Computed values

Formula  Symmetry  Case  Theory  Remark  Result  lab value
AgCd₂GaS₄  I4̄2m  conduction electrons  HSE06 + SOC  -  (S²σ/τ)_max at T = 300 K 1.7 ×10¹⁰ W/(m K² s); (S²σ/τ)_max at T = 600 K 4.7 ×10¹⁰ W/(m K² s); (S²σ/τ)_max at T = 900 K 8.5 ×10¹⁰ W/(m K² s)  -
AgZnInSe₃  Cm  conduction electrons  HSE06 + SOC  -  S (900 K, doping 1e+18 cm⁻³) -362 uV/K; S (900 K, doping 1e+19 cm⁻³) -182 uV/K; S (900 K, doping 1e+20 cm⁻³) -64 uV/K  -
Ni₄InSe₈  F4̄3m  -  HSE06 hybrid DFT  -  highest Ni on-site moment magnitude within atom-centered spheres 1.10 μ_B; highest Se on-site moment magnitude within atom-centered spheres 0.22 μ_B  -
NbSeS  R-3m  -  r2SCAN+D3(BJ)  -  mean density of states in a window of roughly ±0.4 eV centred on E_F 0.507 states/eV per atom  -
Y₂Co₆Al₃B  P6̄m2  -3% uniaxial deformation along [0001], cell otherwise fixed  HSE06 hybrid DFT  -  calculated electronic band gap 0.00 eV  -
Ca2ZrSnN4  P2/m  -  r2SCAN meta-GGA  -  ion-clamped dielectric constant 7.59; ionic permittivity 50.9; refr. index 2.75; optical anisotropy Δn 0.350; sub-bandgap reflectance 0.218; electronic dipole polarizability 17.4 Å³ per formula unit  -
K₂VSe₃  P1̄  -  r2SCAN+rVV10  -  shortest V–Se bond length 2.27 angstrom; shortest K–Se bond length 3.28 angstrom  -
SrMg₂Si₂O₇  Imm2  -  r2SCAN meta-GGA  -  CBM effective mass 0.42 m0  -
Al2MoO4(SeO3)2  Pnma  -  r2SCAN meta-GGA  -  Al 3p electron count per atom (filled states) 0.7; occupied Al 3p band centre relative to the VBM -4.49 eV; Mo 4d electron count per atom (filled states) 3.4; occupied Mo 4d band centre relative to the VBM -3.73 eV; Se 4p electron count per atom (filled states) 2.1; occupied Se 4p band centre relative to the VBM -4.90 eV  -
Sn₂Te₅  C2/m  -  r2SCAN and r2SCAN+rVV10  -  ion-clamped dielectric constant 21.7; ionic permittivity 35.0; refr. index 4.66; optical anisotropy Δn 1.945; sub-bandgap reflectance 0.418; electronic dipole polarizability 51.1 Å³ per formula unit  -
Sr₃P₄(110) with a Cu₃TaSe₄(100) overlayer  -  -  r2SCAN+rVV10  -  closest atomic contact across the interface 2.29 angstrom; interface dipole potential step ΔV 1.21 eV  -
Rh3Co  Pm-3m  -  r2SCAN meta-GGA  -  wavenumber of the lowest-lying optical phonon at the Brillouin zone centre (negative if imaginary) 154.6 cm^-1  -
Zn7(CN2)6(OH)F  Cm  -  r2SCAN+rVV10  -  density ρ 3.43 g/cm^3; formation energy ΔE_cp relative to the most competing phases 31 meV atom⁻¹; crystal binding energy relative to isolated atoms 4.73 eV/atom  -
CoCu7  Fm-3m  -  r2SCAN meta-GGA  -  magnetic moment per atom 0.00 μ_B/atom  -
Zr3TaSe8  -  P substituting for Se (site 4 of 4) in a sheet, 12.5% P  mBEEF  doubtful  electron work function 6.00 eV  -
cinnabar-type mercury(II) selenide  -  -  DFT-LDA  -  CBM effective mass 1.19 m0  HgSe (zinc blende, F-43m): electron mass = 0.03 m_e
TiFe₁₄Si  Cmmm  -  phonons alone in PBEsol, with the spins held in order, at 300 K  -  phonon-limited electron mean free path at 300 K 5.8 nm; electron-phonon resistivity ρ_e-ph at T = 300 K 24.74 μΩ-cm  -
NaGeCl₃  R3c  +0.75% (0001) biaxial strain  r2SCAN meta-GGA  -  wavenumber of the lowest-lying optical phonon at the Brillouin zone centre (negative if imaginary) 37.32 cm^-1; ε_∞ (isotropic average) 2.683; isotropically averaged refractive index n(λ → ∞) 1.638; n_e − n_o -0.033  -
ZrOTe  P4/nmm  -  r2SCAN+rVV10 and r2SCAN  -  electron Fröhlich parameter α_e 0.904; electron polaron binding energy 34 meV; electron-polaron mass m_pol 1.3 m0; hole Fröhlich coupling constant 0.706; binding energy E_pol of a hole polaron 27 meV; polaron-renormalized hole effective mass 0.55 m0  -
Li₃PmY₂S₆  C2/m  -  r2SCAN meta-GGA  -  Pm 5d electron count per atom (filled states) 1.8; Y 4d electron count per atom (filled states) 1.8; S 3p electron count per atom (filled states) 4.9; occupied S 3p band centre relative to the VBM -1.72 eV  -
V₄SnC₂Se  P6̄m2  -  HISS  -  mean density of states in a window of roughly ±0.2 eV centred on E_F 0.349 states/eV per atom  -
Rb₂MnTe₂  Ibam  (010) facet, Rb-terminated, with Te beneath, from the bulk band edges  HSE06 hybrid DFT  -  surface ionization energy 4.05 eV  -
ordered CaZr₀.₅Ti₀.₅O₃  P2₁/c  -  GW (G0W0@r2SCAN)  -  calculated E_g^dir 5.05 eV; Z_VBM 0.76; Z_CBM 0.76; calculated band gap with SOC 5.03 eV; calculated smallest direct gap including spin–orbit coupling (SOC) 5.03 eV  -
CdZnTe2  I-42d  Li on Zn's site  DD-RSH-CAM  -  (+/0) CTL above the VBM 0.02 eV; donor ionization energy (+/0) 2.29 eV; acceptor ionization energy (0/-) 0.05 eV; (0/-) CTL below the CBM 2.25 eV  -
AuScSnSeS₂  Cmcm  -  r2SCAN + SOC  -  valence-band spin splitting Δ_v 0.00 meV; VB spin-splitting coefficient α 0.00 eV Å; conduction band spin-splitting energy 0.00 meV; CB spin-splitting coefficient α 0.00 eV Å  -
Rb3AgNp2S6  C2/m  -  r2SCAN+rVV10  -  E_f -1.54 eV/atom  -
NaAg₂AsO₄  I4̄2m  -  r2SCAN shifted to the HSE06 gap  -  calculated absorption edge offset above E_g 0.08 eV; threshold energy for direct absorption of 10 per micrometer 4.66 eV; α at 589 nm (direct transitions only) 0.00 per μm; maximum theoretical PV efficiency for a 0.5-micrometer-thick absorber (direct absorption only) 15.3 %  -
Ca3InTe4  Pm-3m  -  r2SCAN meta-GGA  -  shear modulus 22 GPa; E 57 GPa  -
Sr₃Ca₃As₄P₂  P6̄2m  calculated at 600 K  r2SCAN+rVV10  -  50% thermal conductivity accumulation frequency 50 cm^-1; 90% thermal conductivity accumulation frequency 99 cm^-1  -
LaBi₃S₆  P2₁/m  -  r2SCAN + SOC  The undoped crystal's own electrons and holes change the coefficient by 10 μV/K or more up to 10¹⁸ per cm³ at 900 K, and the second set's often at heavier doping and lower temperature too. Those values hang on the gap, and on giving electrons and holes the same relaxation time. r2SCAN usually makes a gap too narrow. HSE06 gives these bands a gap of 1.32 eV  electrical conductivity per relaxation time σ/τ of the undoped material at 600 K 0.00037 ×10¹⁸ per Ω m s; electrical conductivity per relaxation time σ/τ of the undoped material at 900 K 0.016 ×10¹⁸ per Ω m s  -
Pr12Pt7In  I4/mcm  -  r2SCAN meta-GGA  -  cell volume per atom 27.2 A^3/atom  volume = 25.96 Å³/atom (diffraction)
U2Cm3O10  Cm  -  HSE06 hybrid DFT  -  max abs(m_Cm) within atomic spheres 6.49 μ_B; highest U on-site moment magnitude within atom-centered spheres 0.87 μ_B  -